Simulation summary

With r2SCAN+rVV10, we obtain for NpSbBr6 (C2) a volume per atom of 35.4 Å³/atom.
With r2SCAN, we obtain for HfZr<sub>2</sub>N<sub>2</sub> (R-3m) a volume per atom of 14.3 Å³/atom.
With r2SCAN, we obtain for MnCo<sub>5</sub> (P-62m) a volume per atom of 11.2 Å³/atom.
Calculations on InGa<sub>4</sub>Sb<sub>5</sub> (Imm2) with HSE06 yield a volume per atom of 30.1 Å³/atom.
With r2SCAN+rVV10, we obtain for diamond-cubic Ge (Fd-3m) a volume per atom of 22.6 Å³/atom. In experiments on Ge (Fd-3m), the volume is 22.64 Å³/atom (298 K, diffraction).
Calculations on Ti3ZnN (P63/mmc) with PET-OMat-S (machine-learned potential) yield a volume per atom of 13.9 Å³/atom.
Calculations on Tb<sub>2</sub>Ti<sub>2</sub>O<sub>5</sub>S<sub>2</sub> (I4/mmm) with r2SCAN yield a volume per atom of 14.9 Å³/atom. Measurements on it find a volume of 14.89 Å³/atom (diffraction).
Calculations on La2CuZn3Ga4 (P-4m2) with r2SCAN yield a volume per atom of 19.2 Å³/atom.
With r2SCAN, we obtain for Y<sub>2</sub>Ni<sub>6</sub>SiB (R-3m) a volume per atom of 13.8 Å³/atom.
With PBEsol, we obtain for Cu<sub>4</sub>SnGeS<sub>2</sub>Te<sub>4</sub> (Pmn2<sub>1</sub>) (2 + 2 superlattice) a volume per atom of 24.1 Å³/atom.
With r2SCAN+D3(BJ)-ATM, we obtain for BaSrSeSO<sub>8</sub> (P3m1) a volume per atom of 17.6 Å³/atom.
Calculations on SnGe<sub>5</sub>SeTe<sub>5</sub> (Cm) with PET-OMAD-S (machine-learned potential) yield a volume per atom of 26.3 Å³/atom.